PET-OMAD-S (machine-learned potential) gives ZnTe (F-43m) (+1.5% biaxial strain in the (111) plane) a mean phonon thermal conductivity κ_ph at a temperature of 300 K of 17.80 W m-1 K-1, an in-plane (⊥ c) lattice thermal conductivity at 300 K of 16.91 W m-1 K-1, a κ_L,c(300 K) of 19.57 W m-1 K-1 and a directionally averaged lattice thermal conductivity at 300 K without isotope scattering of 18.40 W m-1 K-1. Experiment gives unstrained ZnTe (F-43m) a thermal conductivity of 18 W/(m K) (300 K) and a thermal conductivity of 0.18 W/(cm K) (300 K, lattice part). Experiment gives unstrained ZnTe (cubic, F-43m) a thermal conductivity of 0.18 W/(cm K) (300 K).
r2SCAN meta-GGA predicts that orthorhombic BiMg2IrO8 (bismuth magnesium iridium oxide) (Cmmm) has a Bi 6s contribution to N(E_F) in states per eV per Bi atom of 0.003, a Bi 6p contribution to N(E_F) in states per eV per Bi atom of 0.008, an Ir 5d contribution to N(E_F) in states per eV per Ir atom of 0.56 and an O 2p contribution to N(E_F) in states per eV per O atom of 0.14.
r2SCAN meta-GGA gives Al on Si's site next to Si on Hf's site in HfSiO4 (I41/amd) (remark: Al_Si–Si_Hf can rearrange into a lower defect; the host may rearrange around Al_Si–Si_Hf(+2); the host may rearrange around Si_Hf(+2)) a binding energy (Al_Si[0] + Si_Hf[+2] ⇌ (Al_Si-Si_Hf)[+2], energy released on pairing) of 0.72 eV.
r2SCAN with HSE06 band edges predicts that B_C in tetragonal Al2CS (I-42d) has an unpaired electron count at charge +2 of 3, an unpaired electron count at charge +1 of 2, an unpaired electron count at charge 0 of 1 and an unpaired electron count at charge -1 of 0.00.
HSE06 hybrid DFT gives rhombohedral Ba2ScBiO6 (barium scandium bismuth oxide) (R-3) a volume of 14.6 Å³ per atom.
r2SCAN meta-GGA predicts that tetragonal intermetallic MoPt6Ag (P4/mmm) has a volume of 15.4 Å³ per atom.
r2SCAN meta-GGA gives hexagonal intermetallic Zr6MnAu2 (P-62m) a D_calc of 8.97 g/cm³.
r2SCAN+rVV10 predicts that trigonal RbCdInBr6 (rubidium cadmium indium bromide) (P312) has an effective mass of electrons in the (001) plane of 0.63 m0 and an effective electron mass in the c direction of 0.59 m0.
r2SCAN+rVV10 with HSE06 band edges predicts that Pm-3m Pd3Sn(110) on C2 BaTi2O5(10-1) (remark: this method failed a lab check: a barrier's change between two metals on one substrate) has an n-type SBH of 1.37 eV and a p-type SBH of 2.20 eV.
r2SCAN meta-GGA gives tetragonal Ca2RhLiN (calcium rhodium lithium nitride) (P4/mmm) an out-of-plane (c-axis) ρλ product of 7.191 10⁻¹⁶ Ω m².
r2SCAN with HSE06 band edges predicts that As_Na in cubic Na3AsS3 (P213) (site 4a at 0.31 0.31 0.31) (remark: further charges may be stable) has a PL band width W(300 K) for electron capture by the +2 state of 0.53 eV.
HSEsol gives TiTa2Si2C5 (P3m1) a lowest ω_opt(Γ) (< 0 if imaginary) of 52.81 cm⁻¹.
linear response in r2SCAN gives orthorhombic ZrNbB3 (zirconium niobium boride) (Cmcm) an electron-phonon coupling constant λ of 0.18.
r2SCAN meta-GGA gives Y3Ir2 (P-3m1) an average atomic basin volume of yttrium from Bader analysis of 16.4 Å^3 and an average atomic basin volume of iridium from Bader analysis of 34.3 Å^3.
r2SCAN shifted to the HSE06 gap gives triclinic CaAsO3 (P-1) a refractive index n at 38° from [100] (λ = 589 nm) of 1.78, an index of refraction at 25° to the b-axis for a wavelength of 589 nm of 1.82 and a refractive index n at 54° from [100] (λ = 589 nm) of 1.83.
r2SCAN meta-GGA predicts that tetragonal HfCo4B4 (hafnium cobalt boride) (P42/n) has a volume of 9.1 Å³ per atom.
GGA-PBEsol predicts that HfTaPd10 (C2/m) has an E_form of -0.53 eV atom⁻¹.
GGA-PBEsol gives rhombohedral Sn7S5Se2 (R-3m) a volume of 24.4 Å³ per atom.
r2SCAN meta-GGA gives orthorhombic Nb2BN (Cmcm) an imaginary dielectric function ε_2 (interband only) at 0.5 eV of 48, an imaginary dielectric function ε_2 (interband only) at 0.75 eV of 25, an imaginary dielectric function ε_2 (interband only) at 1 eV of 22, an imaginary dielectric function ε_2 (interband only) at 1.25 eV of 21, an imaginary dielectric function ε_2 (interband only) at 1.5 eV of 23 and an imaginary dielectric function ε_2 (interband only) at 2 eV of 18.
r2SCAN meta-GGA predicts that orthorhombic Y2ReC2 (yttrium rhenium carbide) (Pnma) has a shortest Re–C distance of 1.91 angstrom and a shortest Y–C distance of 2.50 angstrom.
r2SCAN+rVV10 predicts that monoclinic GaTeF (Pm) has a theoretical smallest valence-to-conduction band separation at the same k-point of 2.45 eV and a theoretical band gap with SOC of 2.18 eV.
r2SCAN meta-GGA gives trigonal KMnNpO6 (potassium manganese neptunium oxide) (P312) an E_hull of 108 meV atom⁻¹, a cohesive energy of the solid of 5.16 eV atom⁻¹, a D_calc of 5.05 g/cm³ and a ΔH_f (incl. SOC) of -2.378 eV atom⁻¹.
SCAN predicts that pyrite-type PtSb2 has an elastic stiffness c33 of 256 GPa, an elastic stiffness c44 of 60.1 GPa and an elastic stiffness c66 of 60.1 GPa. In the lab, it shows a C44 of 59 GPa (pyrite, single crystal, 298 K, ultrasonic pulse-echo).
r2SCAN meta-GGA gives tetragonal Ca2SnGe2 (calcium tin germanide) (P4/mbm) a 11 component of the elastic stiffness tensor in Voigt notation of 78.0 GPa, a 12 component of the elastic stiffness tensor in Voigt notation of 46.5 GPa, a 13 component of the elastic stiffness tensor in Voigt notation of 22.7 GPa, a 33 component of the elastic stiffness tensor in Voigt notation of 106 GPa, a 44 component of the elastic stiffness tensor in Voigt notation of 35.1 GPa and a 66 component of the elastic stiffness tensor in Voigt notation of 22.8 GPa.